Computed values

Pb3ZnSTeSe2 (No. 38) | LDA (VWN) | calculated band gap 0.36 eV
LaGa2Al4 (Cmmm) | r2SCAN | calculated band gap 0.00 eV
Pa2TeCl8 (C2/m) | HSE06 | calculated band gap 2.03 eV
CsB3O5 (P212121), on the r2SCAN structure | PBE0 | calculated band gap 7.98 eV; vs observed: optical gap = 7.42 eV (absorption edge)
ScAuGa (11-20) (No. 194), 4.4 Å thick | HSE06 | calculated band gap 0.00 eV
Y3CoGaS7 (No. 173), ferromagnetic (0001) planes stacked antiferromagnetically | HSE06 | calculated band gap 1.64 eV
Pt6Ag2Zn (No. 69), biaxial ε∥ = +2.4%, (001) plane | r2SCAN+SOC | calculated band gap 0.00 eV
Mg5O4(OH)2 (R-3m) | HSE06 | calculated band gap 6.26 eV
K2ZnSnSeTe3 (No. 8) | HISS | calculated band gap 0.99 eV
Rb2NiBr2Cl2 (No. 65) | r2SCAN+U+rVV10 | calculated band gap 2.01 eV
PbBr3 (C2/m), +3.38% shear strain between [100] and [010] | evGW0@PBEsol | calculated band gap 3.44 eV
K2NaInBr4 (P2/m) | HSE06 | calculated band gap 3.63 eV
HgGeSb2 (No. 122) | PBEsol | calculated band gap 0.00 eV
krypton (Kr) (No. 225), under biaxial strain of +3% in the (111) plane, other dimensions fixed | DD-RSH-CAM | calculated band gap 12.63 eV; vs observed: unstrained Kr (solid, Fm-3m): band gap = 11.6 eV (single crystal)
BaTaRuAs2 (I-4m2) | mBEEF | calculated band gap 0.00 eV
SnPb2O4 (No. 1) | RS-DDH | calculated band gap 3.17 eV
SrCdAgSn2 (No. 119) | WC | calculated band gap 0.00 eV
Cu3Ti2Nb2O12 (No. 12) | r2SCAN+U | calculated band gap 1.73 eV
Sr3Cu2Sc2O5S2 (No. 139) | HSE06 | calculated band gap 3.10 eV; vs observed: band gap = 3.1 eV
Cu13CrSi3S16 (No. 218) | HSE06 | calculated band gap 0.00 eV
Ta2VSnSe8 (No. 156), -3% strain applied along the [11-20] axis | HSE06 | calculated band gap 0.00 eV
Ni4AgPdSn8 (No. 12), biaxial ε∥ = -2%, (001) plane | vdW-DF-cx | calculated band gap 0.00 eV
alpha-cesium chloride (No. 221) | HSE06 | calculated band gap 6.66 eV; vs observed: band gap = 8.1 eV
Am(CO3)F (No. 189) | HSE06 | calculated band gap 3.37 eV